Task: estimate the DFT (PBEsol) result for tetragonal Cu1 Rh2 Sc1 in #123.
Answer: lowest zone-centre optic mode frequency (negative when imaginary) 138.8 cm-1, phonon-induced electrical resistivity parallel to the basal plane at 300 K 22.01 μΩ cm, phonon-induced electrical resistivity in the c direction at 300 K 29.96 μΩ cm, electron-phonon coupling parameter 0.443 and electron mean free path (EMFP) at 300 K 3.290 nm

Q: What does hybrid DFT (HSE06) give for trigonal As2 Lu3 S1 in #164?
A: The lowest zone-centre optic mode frequency (negative when imaginary) is 75.16 cm-1.

Q: What does DFT (PBEsol) give for tetragonal Rh3 Sn1 in #139 (ε_biax = -3% in the (100) plane)?
A: The lowest zone-centre optic mode frequency (negative when imaginary) is 142.5 cm-1.

Task: estimate the DFT (r2SCAN) result for triclinic K4 P2 Pt1 S8 in #2.
Answer: lowest zone-centre optic mode frequency (negative when imaginary) 40.44 cm-1

Q: What does DFT (r2SCAN) give for Fr2HfF6 in P-3m1?
A: The lowest zone-centre optic mode frequency (negative when imaginary) is 42.93 cm-1, the relative permittivity ε_r (electronic contribution, averaged over directions) is 2.316, the zero-frequency electronic refractive index (directional average) is 1.522 and the extraordinary minus ordinary refractive index is -0.027.

Task: estimate the DFT (PBEsol) result for tetragonal Hf1 Pd1 Zr2 in #123.
Answer: lowest zone-centre optic mode frequency (negative when imaginary) 92.03 cm-1, phonon-induced electrical resistivity parallel to the basal plane at 300 K 33.40 μΩ cm, phonon-induced electrical resistivity in the c direction at 300 K 39.23 μΩ cm, electron-phonon coupling parameter 0.565 and electron mean free path (EMFP) at 300 K 3.789 nm

Task: estimate the DFT (PBEsol) result for BiFeO3 in Pm (remark: not the ground state).
Answer: lowest zone-centre optic mode frequency (negative when imaginary) 76.48 cm-1

Q: What does r²SCAN+D3(BJ) give for Bi2STeBr2 in P3m1 (on the lattice of Bi2STeCl2)?
A: The lowest zone-centre optic mode frequency (negative when imaginary) is 25.69 cm-1.

Task: estimate the SevenNet-0+D3(BJ) (machine-learned potential) result for trigonal K2 Mg2 O7 Si2 in #162.
Answer: lowest zone-centre optic mode frequency (negative when imaginary) 134.9 cm-1

Q: What does MACE-MPA-0 (machine-learned potential) give for cubic Cd1 Ta1 Ti2 in #225?
A: The lowest zone-centre optic mode frequency (negative when imaginary) is 126.3 cm-1.

Task: estimate the DFT (r2SCAN) result for brownmillerite Sr₂In₂O₅ (uniaxially strained by -1% along [001]).
Answer: lowest zone-centre optic mode frequency (negative when imaginary) 74.04 cm-1, relative permittivity ε_r (electronic contribution, averaged over directions) 3.858 and zero-frequency electronic refractive index (directional average) 1.964

Q: What does DFT (r2SCAN) give for HfTi2Hg3 in P4/mmm?
A: The lowest zone-centre optic mode frequency (negative when imaginary) is 56.49 cm-1.

Q: What does DFT (r2SCAN) give for tetragonal Cl5 Fr2 Nb1 Se1 in #107 (uniaxially strained by -3% along [001])?
A: The lowest zone-centre optic mode frequency (negative when imaginary) is 34.94 cm-1, the relative permittivity ε_r (electronic contribution, averaged over directions) is 3.252 and the zero-frequency electronic refractive index (directional average) is 1.803.

Task: estimate the DFT (r2SCAN) result for tetragonal Bi₂O₂Se (bismuth oxyselenide) in #139 (uniaxially strained by -0.5% along [100]).
Answer: lowest zone-centre optic mode frequency (negative when imaginary) 17.59 cm-1, lattice thermal conductivity at 300 K, averaged over x, y and z 1.671 W m-1 K-1, in-plane (⊥ c) lattice thermal conductivity at 300 K 1.999 W m-1 K-1, phonon thermal conductivity along the c-axis at 300 K 1.017 W m-1 K-1 and average lattice thermal conductivity of the isotopically pure crystal at 300 K 1.676 W m-1 K-1
Experimentally, unstrained Bi2O2Se (I4/mmm) has a thermal conductivity of 1 W/(m K) (polycrystal, 295 K, measured total). Experimentally, unstrained Bi2O2Se (I4/mmm) has a thermal conductivity of 1.74 W/(m K) (single crystal, in the basal plane, 300 K, frequency-domain thermoreflectance) and a thermal conductivity of 0.92 W/(m K) (single crystal, along c, 300 K, frequency-domain thermoreflectance).

Task: estimate the PET-OMAD-S+D3(BJ) (machine-learned potential) result for rhombohedral perovskite potassium niobium oxide (uniaxially strained by +1% along [11̄00]) (remark: doubtful: the cells may differ in a second way, such as a distortion that only some of them made, so their differences needn't come from the stated change).
Answer: lowest zone-centre optic mode frequency (negative when imaginary) 150.1 cm-1

Task: estimate the HSE06+D3 result for 1T-SnSe2 in P-3m1 (+4.5% shear strain between [11-20] and [1-100]).
Answer: lowest zone-centre optic mode frequency (negative when imaginary) 115.9 cm-1

Q: What does DFT (r2SCAN) give for trigonal Al2 Cu1 Pt3 in #156 (under biaxial strain of +3.6% in the (0001) plane, other dimensions fixed)?
A: The lowest zone-centre optic mode frequency (negative when imaginary) is 28.52 cm-1.

Q: What does hybrid DFT (HSE06) give for orthorhombic Al1 Ru1 Ta2 in #71?
A: The lowest zone-centre optic mode frequency (negative when imaginary) is 141.9 cm-1.

Task: estimate the MACE-MPA-0 (machine-learned potential) result for Ti₂ZnN MAX phase (uniaxially strained by +2.4% along [11̄00]).
Answer: lowest zone-centre optic mode frequency (negative when imaginary) 68.10 cm-1

Q: What does hybrid DFT (HSE06) give for cubic Hg1 Mg3 Te4 in #215 (uniaxially strained by +1.5% along [001])?
A: The lowest zone-centre optic mode frequency (negative when imaginary) is 35.82 cm-1.

Task: estimate the hybrid DFT (HSE06) result for orthorhombic As1 P2 Te1 Y4 in #65.
Answer: lowest zone-centre optic mode frequency (negative when imaginary) 90.84 cm-1

Task: estimate the DFT (PBEsol) result for triclinic Au1 Ga1 In2 O6 in #2 (lattice fixed to that of ScIn₂AuO₆).
Answer: lowest zone-centre optic mode frequency (negative when imaginary) 65.05 cm-1, relative permittivity ε_r (electronic contribution, averaged over directions) 6.357 and zero-frequency electronic refractive index (directional average) 2.521

Q: What does SevenNet-0 (machine-learned potential) give for monoclinic Ge2 Pd1 Pt7 in #8?
A: The lowest zone-centre optic mode frequency (negative when imaginary) is 26.22 cm-1.

Task: estimate the hybrid DFT (HSE06) result for Mg2Pb3 in R-3m (+3.6% shear strain between [0001] and [11-20]).
Answer: lowest zone-centre optic mode frequency (negative when imaginary) 10.51 cm-1